First-principles data

| Crystal | Symmetry | Method | V/N [Å3/atom] | experiment |
|---|---|---|---|---|
| triclinic TiBe2CsF8 | P-1, no. 2 | r2SCAN+U | 15 | - |
| orthorhombic WZrSi | Pnma, no. 62 | DFT-r2SCAN | 17 | - |
| cubic GaRh | P213, no. 198 | DFT-r2SCAN | 14 | GaRh (Pm-3m): volume = 13.55 Å³/atom (diffraction) |
| Na2H4InO4F | P4/nmm | DFT-HSE06 | 13 | - |